Computed values

DFT (PBEsol) run on Ca4InO5 [#87], wavelength: 633, thickness: 10 finished: difference in %R between polarizations (λ = 633 nm) = 15 points
r²SCAN+U run on CoRuO4 [I41md] finished: energy above the convex hull = 37 meV/atom, D_calc = 6.49 g/cm3
r²SCAN+rVV10 run on Cs3LaU2Se9 [#164] finished: principal EFG component Vzz at the La site = -1.70 ×10²¹ V/m², η of the EFG at La = 0.00, La NQCC (absolute value) = 8.47 MHz, frequency of the uppermost La NQR line = 1.81 MHz
hybrid DFT (HSE06) run on ZrTiO4 [#1] finished: calculated smallest direct gap = 4.41 eV, calculated E_gap with SO coupling = 4.40 eV; vs measured: ZrTiO4 (alloy, Pbcn): band gap 3.65 eV (diffuse reflectance at room temperature)